First-principles data

We ran r2SCAN with spin–orbit coupling on electrons in Cd(OH)Cl [P63mc] and found that its largest ratio of power factor to scattering time at 300 K is 2.4 ×10¹⁰ W/(m K² s), its largest ratio of power factor to scattering time at 600 K is 6.5 ×10¹⁰ W/(m K² s) and its largest ratio of power factor to scattering time at 900 K is 12 ×10¹⁰ W/(m K² s).
When GeF2 [P212121] is calculated with LDA, the lowest zone-center optical phonon frequency (negative if imaginary) is 74.92 cm-1.
We ran r2SCAN+rVV10 with HSE06 band edges on hexagonal Ti (0001) on top of GaSe (0001) [P6_3/mmc], fit 2 (remark: this method failed a lab check: a barrier's change between two metals on one substrate) and found that its n-SBH is 1.40 eV and its p-SBH is 0.390 eV.
We ran r²SCAN on baddeleyite-type TaNO and found that its volume per atom is 10.7 A^3/atom. Measurements on it find a volume of 10.76 Å³/atom (diffraction).
When the (100) surface of Pt [Fm-3m] is calculated with r²SCAN, the E_vac − EF is 5.74 eV. When it is measured, the work function is 5.8 eV (single crystal, (100) face, clean surface).
We ran GGA-PBEsol on Lu4SnC2Sb [P-6m2, #187] (lattice parameters set to Sc4SnC2Sb values) and found that its calculated energy gap is 0.00 eV.
We ran r2SCAN+rVV10 on C7H3NO4Zn [Pna2_1, #33] and found that its valence-band separation Ev1 − Ev2 is 0.00 eV.
When chalcopyrite beryllium silicon nitride [I-42d, #122] is calculated with diffusion Monte Carlo on cohesion (with LDA's fixed nodes, against r2SCAN), the cohesive energy correction ΔE_coh from diffusion quantum Monte Carlo is -0.08 eV/atom.
We ran r²SCAN on Hf2Ni2InSb [I-42d, #122] and found that its Vzz(Hf) is -5.78 ×10²¹ V/m², its Hf-site field-gradient asymmetry parameter is 0.99, its abs(CQ) for Hf is 471 MHz, its highest pure quadrupole resonance frequency of hafnium is 90.2 MHz, its Vzz(Ni) is 2.42 ×10²¹ V/m² and its Ni-site field-gradient asymmetry parameter is 0.97.
When Ru2Ir3 [P2_1/m, #11] is calculated with r²SCAN, the Ru 4d orbital occupancy per atom is 7.2, the Ru 4d-band center vs. EF (occupied states) is -3.52 eV, the Ir 5d orbital occupancy per atom is 7.8 and the Ir 5d-band center vs. EF (occupied states) is -4.16 eV.
We ran HSE on Rb2Ta3MoO12 [R-3m, #166] and found that its maximum absolute local magnetic moment on O (atomic-sphere integration) is 0.15 μ_B.
When RbVTe3 [C222_1, #20] is calculated with TM, the enthalpy of formation is -0.59 eV/atom.
We ran r²SCAN on TaW5 [Cmmm, #65] (-1.2% axial strain in the [001] direction) and found that its lowest zone-center optical phonon frequency (negative if imaginary) is 152.8 cm-1.
When CaLaCrWO6 [Pc, #7] is calculated with r2SCAN+U shifted to the HSE06 gap, the calculated excess of the optical onset over the energy gap is 0.26 eV, the direct-transition absorption onset at α = 10 × 10⁴ cm⁻¹ is 1.75 eV, the direct optical absorption coefficient α at λ = 589 nm is 1.2 per μm and the limiting efficiency of a 0.5-micrometre-thick solar cell based on the direct absorption spectrum is 20.5 %.
We ran HSE on a Mg-on-Si substitution neighboring Si on the C site (Mg(Si)–Si(C)) in 4H-silicon carbide and found that its metastable charge-state transition level (3+/2+) referenced to the VBM is 1.23 eV, its metastable charge-state transition level (3+/2+) under the CBM is 1.91 eV, its metastable charge-state transition level (2+/+) referenced to the VBM is 1.17 eV, its metastable charge-state transition level (2+/+) under the CBM is 1.97 eV, its metastable charge-state transition level (+/0) referenced to the VBM is 0.81 eV and its metastable charge-state transition level (+/0) under the CBM is 2.34 eV.
We ran r2SCAN shifted to the HSE06 gap on CaMg2AsN [P4/mmm, #123] and found that its calculated excess of the optical onset over the energy gap is 0.09 eV, its direct-transition absorption onset at α = 10 × 10⁴ cm⁻¹ is 1.90 eV, its direct optical absorption coefficient α at λ = 589 nm is 12 per μm and its limiting efficiency of a 0.5-micrometre-thick solar cell based on the direct absorption spectrum is 19.0 %.
When the (21-30) surface of w-BN [P63mc] (ending in BN over BN, from the bulk band edges) is calculated with HSE, the surface electron affinity (EA) is 0.69 eV. When BN (cubic, F-43m) is measured, the surface electron affinity is -0.3 eV.
When CsTlSeO4 [I-4, #82] is calculated with r2SCAN+rVV10, the conduction-band effective mass parallel to the ab plane is 4.2 mₑ and the me* along c is 1.0 mₑ.
We ran r2SCAN+rVV10 on Cu2TiTe3 [C2/m] and found that its width of the hyperbolic energy window is 0.00 eV, its chroma C* is 0.0, its L* is 71, its a* is 0.00, its colour coordinate b* is 0.0 and its total solar absorptance of a smooth, flat surface is 58 %.
We ran r²SCAN on FePd3 [R-3m, #166] and found that its largest atomic magnetic moment is 3.57 μ_B, its magnetization is 0.88 T, its Fermi-level spin polarization magnitude is 51 % and its energy of the lowest non-ferromagnetic order relative to the ferromagnetic state is 82 meV per magnetic atom. In experiments on FePd3 (Cu3Au type, Pm-3m), the ordered moment is 2.7 μB (for Fe) and the saturation moment per atom is 1.06 μB (300 K).
When a Sn-on-In substitution (Sn(In)) in ScInS3 [Cmc2_1, #36] (optimal growth conditions for forming the defect) is calculated with r2SCAN+rVV10 with HSE06 band edges, the formation energy (charge +1, Fermi level at VBM) is -1.05 eV, the formation energy (charge 0, Fermi level at VBM) is 0.74 eV and the formation energy (charge -1, Fermi level at VBM) is 2.26 eV.
When YHfGe4 [Amm2, #38] is calculated with r²SCAN, the mean Bader charge on yttrium atoms is 1.61 e, the mean Bader charge on hafnium atoms is 1.54 e and the mean Bader charge on germanium atoms is -0.79 e.
We ran HSE on Si(NH3)2F4·2NH3 [Cmce] and found that its calculated smallest direct band-gap energy Eg,dir is 6.88 eV and its calculated band gap with SOC is 6.88 eV.
We ran GGA-PBEsol on ScPtSi [Pnma, #62] and found that its calculated energy gap is 0.00 eV.
When Ca2PtZn7 [P-4m2, #115] is calculated with r²SCAN, the PDOS(EF) of calcium 3d orbitals per eV per atom of Ca is 0.59, the PDOS(EF) of platinum 5d orbitals per eV per atom of Pt is 0.25 and the PDOS(EF) of zinc 3d orbitals per eV per atom of Zn is 0.007.
We ran r2SCAN+rVV10 on K3VTe2Se2 [Fmm2, #42] and found that its Vzz(V) is -1.24 ×10²¹ V/m², its V-site field-gradient asymmetry parameter is 0.16, its abs(CQ) for V is 1.55 MHz, its highest pure quadrupole resonance frequency of vanadium is 0.332 MHz, its Vzz(Te) is 13.0 ×10²¹ V/m² and its Te-site field-gradient asymmetry parameter is 0.74.
We ran r²SCAN on a neutral Au vacancy (V(Au)) (next to 2 Ag, 8 Au and 2 Zr) in ZrAu6Ag [C2/m, #12] (32-atom cell, chemical potentials of the pure elements) and found that its formation enthalpy is 1.02 eV.
We ran r2SCAN+rVV10 on RbSrBeCl5 [C2/c, #15] and found that its valence-band separation Ev1 − Ev2 is 0.00 eV.
We ran r2SCAN shifted to the HSE06 gap on RbCu2VS4 [Ama2, #40] and found that its calculated excess of the optical onset over the energy gap is 0.12 eV, its direct-transition absorption onset at α = 10 × 10⁴ cm⁻¹ is 2.58 eV, its direct optical absorption coefficient α at λ = 589 nm is 0.00 per μm and its limiting efficiency of a 0.5-micrometre-thick solar cell based on the direct absorption spectrum is 16.1 %.
When Sc3NiSi3 [C2/m, #12] is calculated with GGA-PBEsol, the crystallographic density Dx is 4.04 g/cc, the decomposition energy ΔEd (compound minus competing phases) is -2 meV atom⁻¹ and the D(EF) is 0.49 per eV per atom.
We ran r²SCAN on Sc5Sn [Cmmm] and found that its CIELAB lightness L* is 75, its a* is 2, its yellowness (b*) is 5 and its CIE 1976 a,b chroma is 5.
When Fe3Pt2PdNi2 [Pmmm, #47] is calculated with r²SCAN, the DOS near EF (about ±0.2 eV) is 0.519 states/eV per atom, the spin polarization around the Fermi energy is -46.54 % and the max. atomic spin moment ms is 3.222 μ_B.